DFT results

Q: What does DFT (r2SCAN) give for MnPt5 (space group C2/m)?
A: The avg. Bader charge (Mn) is 1.05 e and the avg. Bader charge (Pt) is -0.21 e.

Task: estimate the DFT (r2SCAN) result for BaY3Ru (space group P6_3/mmc).
Answer: resistivity × MFP, worst axis 46.7 ×10⁻¹⁶ Ω m² and transport spin polarization P_t -12 %

Task: estimate the r2SCAN with HSE06 band edges result for N on O's site in Sr2Al2O5 (space group Ima2) (site 8c at 0.14 0.05 0.49).
Answer: emission bandwidth at room temperature for electron capture by a center of charge 0 0.73 eV

Q: What does r2SCAN+rVV10 give for a Ti dopant on an Ag site in chalcopyrite silver gallium ditelluride (1 in 8)?
A: The substitution energy E_sub is 0.5 eV.

Task: estimate the rVV10 result for BiAsSe (space group C2/m) (at 0.5 GPa) (remark: without LO-TO splitting).
Answer: ω_max(Γ) 203 cm-1

Task: estimate the PET-MAD-S 1.6 (machine-learned potential) result for MgRhGa (space group P-62m) (remark: without LO-TO splitting).
Answer: ω_max(Γ) 267 cm-1

Q: What does DFT (r2SCAN) give for Sm3Co2Ge4 (space group C2/m) (remark: 4f moments left out)?
A: The d(log moment)/d(log volume) is 1.82 and the bulk modulus B is 91.3 GPa.

Task: estimate the rVV10 result for scandium oxide bromide (space group C2/m).
Answer: effective mass of electrons 2.48 m_0

Q: What does MACE-MPA-0 (machine-learned potential) give for W2Ni (space group I4/mcm)?
A: The lowest q = 0 optical phonon frequency ν_opt (minus sign if imaginary) is 77.20 cm-1.

Task: estimate the DFT (r2SCAN) result for BaSr2In6 (space group P6/mmm).
Answer: mean Bader atomic volume of barium 30.4 Å³, mean Bader atomic volume of strontium 23.2 Å³ and mean Bader atomic volume of indium 37.7 Å³

Task: estimate the DFT (r2SCAN) result for Y2Fe2Al2C (space group C2/m).
Answer: mean local plus induced spin moment per Fe atom 2.15 μB

Task: estimate the optB86b-vdW result for IrRh7 (space group Fm-3m).
Answer: DOS within ~0.2 eV of E_F 1.321 states/eV per atom

Task: estimate the r2SCAN+U result for FeTi2O2(PO4)2 (space group P2_1/c).
Answer: V_zz at the Fe nucleus 20.7 ×10²¹ V/m², iron electric field gradient (EFG) asymmetry parameter 0.59, V_zz at the Ti nucleus -5.31 ×10²¹ V/m², titanium electric field gradient (EFG) asymmetry parameter 0.50, Ti quadrupolar coupling constant C_Q (absolute value) 31.7 MHz and position of the highest-frequency peak in the titanium NQR spectrum 6.61 MHz

Task: estimate the r2SCAN+rVV10 result for TlInSn2Br6 (space group R3).
Answer: effective mass of electrons 0.86 m_0

Q: What does DFT-PBEsol give for PtNi3O6 (space group R3) (+3% biaxial strain in the (0001) plane, other dimensions held)?
A: The lowest q = 0 optical phonon frequency ν_opt (minus sign if imaginary) is 159.1 cm-1.

Task: estimate the BEEF-vdW result for La2CoGe (space group R3m).
Answer: formation energy -0.4 eV atom⁻¹

Q: What does LAK give for Au2AgSb2Sn (space group P-4m2)?
A: The DOS within ~0.2 eV of E_F is 0.291 states/eV per atom.

Task: estimate the r2SCAN with HSE06 band edges result for a Mo dopant on an As site in Mg2AsN3 (space group Cmc2_1) (in equilibrium with the phases into which the crystal would decompose).
Answer: ΔH_f (E_F = E_VBM + E_g/2) 1.07 eV

Task: estimate the r2SCAN+rVV10 result for BaSn2S4 (space group Pnma).
Answer: energy above the convex hull 102 meV/atom, atomization energy per atom 4.09 eV atom⁻¹, theoretical density 3.80 g cm⁻³ and formation enthalpy with spin-orbit coupling -1.022 eV atom⁻¹

Q: What does r2SCAN+rVV10 give for amorphous Si77Ti23 oxide (remark: a learned potential made the glass)?
A: The average Z*(O) is -1.76 e, the average Z*(Si) is 3.44 e and the average Z*(Ti) is 3.77 e.

Q: What does DFT (r2SCAN) give for SrVN2 (space group P2_1/c)?
A: The effective mass of electrons at an angle of 12° to the crystallographic c axis is 0.99 m_0, the effective mass of electrons along the crystallographic b axis is 2.1 m_0 and the effective mass of conduction electrons along a direction inclined 12° to the reciprocal lattice vector a* is 2.2 m_0.

Q: What does r2SCAN+rVV10 give for NbIr(101) [P4/mmm] deposited on PaIr3(111) [Pm-3m]?
A: The separation work is 5.27 J m⁻², the minimum atom–atom distance between film and substrate is 2.70 Å and the contact potential difference is -0.0264 eV.

Task: estimate the DFT (r2SCAN) result for Cs3ReO5 (space group Cmcm).
Answer: energy above the convex hull 0.0 meV/atom, atomization energy per atom 4.62 eV atom⁻¹, theoretical density 5.66 g cm⁻³ and formation enthalpy with spin-orbit coupling -1.974 eV atom⁻¹

Task: estimate the SCAN+rVV10 result for Ca3PBr3 (space group Pm-3m).
Answer: calculated minimum direct energy gap 1.966 eV

Task: estimate the DFT (r2SCAN) result for Ba2Ca3Si2N6 (space group C2/m).
Answer: magnetic moment per atom 0.0 μB per atom

Q: What does DFT (r2SCAN) give for Sc12C5S (space group C2/m)?
A: The elastic tensor component C44 is 18.0 GPa, the elastic tensor component C55 is 18.2 GPa, the elastic tensor component C66 is 75.7 GPa, the elastic tensor component C15 is 13.2 GPa, the elastic tensor component C25 is -13.1 GPa and the elastic tensor component C35 is 0.0 GPa.

Task: estimate the PBEsol+D3 result for zinc monoxide.
Answer: average volume per atom 12 Å³ per atom
In experiments on it, the volume is 11.90 Å³/atom (293 K, diffraction).

Q: What does r2SCAN+rVV10 give for Sr3P2O8(01-12) [R-3m] deposited on La3TaO7(001) [Cmcm]?
A: The minimum atom–atom distance between film and substrate is 2.12 Å.

Q: What does optB88-vdW give for HfPt5Al4 (space group P4/mmm)?
A: The DOS within ~0.2 eV of E_F is 0.424 states/eV per atom.

Task: estimate the r2SCAN+rVV10 result for Sr5CaSe6 (space group C2/m) (remark: without LO-TO splitting).
Answer: ω_max(Γ) 190 cm-1

Q: What does RPBE give for cubic perovskite caesium calcium chloride (space group Pm-3m)?
A: The average volume per atom is 35 Å³ per atom.

Task: estimate the DFT (r2SCAN) result for Sc4Sb2GeP (space group P-3m1).
Answer: elastic modulus C33 133.0 GPa, elastic modulus C44 66.93 GPa, Voigt-Reuss-Hill Poisson ratio ν_VRH 0.297, aggregate compressional wave velocity V_P 5.144 km s⁻¹, transverse acoustic velocity v_T in polycrystalline form 2.762 km s⁻¹ and θ_D^el 324.9 K